Simulation summary

With r2SCAN+rVV10, we obtain for glassy Si-Al-Zr-Y-O-N (cation ratio Si:Al:Zr:Y = 70:13:9:8, N/(N+O) = 0.38) (remark: a learned potential made the glass) a phonon contribution to the entropy at 300 K of 1.60 k_B per atom and a zero-point energy (ZPE) of 99.0 meV atom⁻¹.
Calculations on AlCu2O7Sr2Y (No. 46) with r²SCAN yield a C_V at 50 K of 46 J/(mol K), a C_V at 100 K of 122 J/(mol K), a C_V at 200 K of 214 J/(mol K), a C_V at 298 K of 260 J/(mol K), a C_V at 600 K of 304 J/(mol K) and a C_V at 1000 K of 317 J/(mol K).
Calculations on Cu2Pt2Ti (No. 12) with r²SCAN yield a ΔE_hull of 92 meV atom⁻¹, a cohesive energy per atom of 5.33 eV per atom, a density of states at the Fermi level of 0.45 per eV per atom, an unrenormalised electronic heat capacity coefficient of 5.25 mJ/(mol K²), a crystallographic density D_x of 13.58 g/cm^3 and a SOC-corrected formation energy of -0.553 eV per atom.
With r²SCAN, we obtain for Gd3Pt2Si4 (C2/m) a ΔE_hull of 7 meV atom⁻¹, a cohesive energy per atom of 5.78 eV per atom, a density of states at the Fermi level of 0.42 per eV per atom, an unrenormalised electronic heat capacity coefficient of 8.82 mJ/(mol K²), a crystallographic density D_x of 8.93 g/cm^3 and a SOC-corrected formation energy of -1.101 eV per atom.
With PBEsol+DMFT at 600 K, paramagnetic, we obtain for SrVO3 (P63/mmc) (double counting: following, bands: pbesol, kelvin: 600) a theoretical paramagnetic-phase band gap from dynamical mean-field theory of 0.0 eV, a mass renormalisation factor within DMFT of 1.77, an electronic specific heat coefficient γ per formula unit from dynamical mean-field theory of 13.1 mJ/(mol K²), a maximum persistent local moment μ_loc (one Cartesian component, paramagnetic DMFT) of 0.52 μ_B and a largest DMFT instantaneous on-site magnetic moment (z component) of 1.58 μ_B. When SrVO3 (Pm-3m) is measured, the Sommerfeld coefficient is 8.2 mJ/(mol K²) (from about 0.5 to 20 K, by heat-pulse calorimetry, on a polycrystal).
With r²SCAN, we obtain for In5LaRh (No. 123) a C_V at 50 K of 85.4 J/(mol K), a C_V at 100 K of 140.7 J/(mol K), a C_V at 200 K of 164.5 J/(mol K), a C_V at 298 K of 170.1 J/(mol K), a C_V at 600 K of 173.6 J/(mol K) and a C_V at 1000 K of 174.3 J/(mol K).
With PBEsol+DMFT, we obtain for Co3NiSi4Zr2 (No. 115) a γ of 21.29 mJ/(mol K²).
With r²SCAN, we obtain for CuHfPdPt (No. 119) a ΔE_hull of 15 meV atom⁻¹, a cohesive energy per atom of 5.80 eV per atom, a density of states at the Fermi level of 0.35 per eV per atom, an unrenormalised electronic heat capacity coefficient of 3.28 mJ/(mol K²), a crystallographic density D_x of 14.69 g/cm^3 and a SOC-corrected formation energy of -0.789 eV per atom.
With r2SCAN, harmonic, at constant volume, we obtain for Ni5Si3 (No. 193) a r2SCAN harmonic phonon heat capacity at 298 K of 176.0 J/(mol K).
With PBEsol+DMFT, we obtain for CrB-type BV (No. 63) (-1.2% biaxial strain in the (100) plane) a γ of 1.756 mJ/(mol K²).
With r²SCAN, we obtain for B12H12Sr (No. 159) a C_V at 50 K of 35 J/(mol K), a C_V at 100 K of 62 J/(mol K), a C_V at 200 K of 125 J/(mol K), a C_V at 298 K of 220 J/(mol K), a C_V at 600 K of 408 J/(mol K) and a C_V at 1000 K of 508 J/(mol K).
With r²SCAN, we obtain for SnNb2O6 (C2/c) a C_V at 50 K of 28.8 J/(mol K), a C_V at 100 K of 75.6 J/(mol K), a C_V at 200 K of 141.3 J/(mol K), a C_V at 298 K of 174.6 J/(mol K), a C_V at 600 K of 208.8 J/(mol K) and a C_V at 1000 K of 218.7 J/(mol K).
Calculations on AsCrSb4Zr10 (No. 97) with r²SCAN yield a ΔE_hull of 31 meV atom⁻¹, a cohesive energy per atom of 5.32 eV per atom, a density of states at the Fermi level of 0.71 per eV per atom, an unrenormalised electronic heat capacity coefficient of 26.7 mJ/(mol K²), a crystallographic density D_x of 7.43 g/cm^3 and a SOC-corrected formation energy of -0.728 eV per atom.
With r²SCAN, we obtain for ordered SrGa3.5Al0.5 (No. 115) a ΔE_hull of 4 meV atom⁻¹, a cohesive energy per atom of 3.17 eV per atom, a density of states at the Fermi level of 0.18 per eV per atom, an unrenormalised electronic heat capacity coefficient of 2.15 mJ/(mol K²) and a crystallographic density D_x of 5.47 g/cm^3.
With r²SCAN, we obtain for Al9La11Pd4 (No. 65) a ΔE_hull of 39 meV atom⁻¹, a cohesive energy per atom of 4.42 eV per atom, a density of states at the Fermi level of 0.55 per eV per atom, an unrenormalised electronic heat capacity coefficient of 31.0 mJ/(mol K²) and a crystallographic density D_x of 5.87 g/cm^3.
With r²SCAN, we obtain for Mg2Pt4AlSi3 (P-4m2) a ΔE_hull of 108 meV atom⁻¹, a cohesive energy per atom of 5.12 eV per atom, a density of states at the Fermi level of 0.44 per eV per atom, an unrenormalised electronic heat capacity coefficient of 10.4 mJ/(mol K²), a crystallographic density D_x of 9.53 g/cm^3 and a SOC-corrected formation energy of -0.737 eV per atom.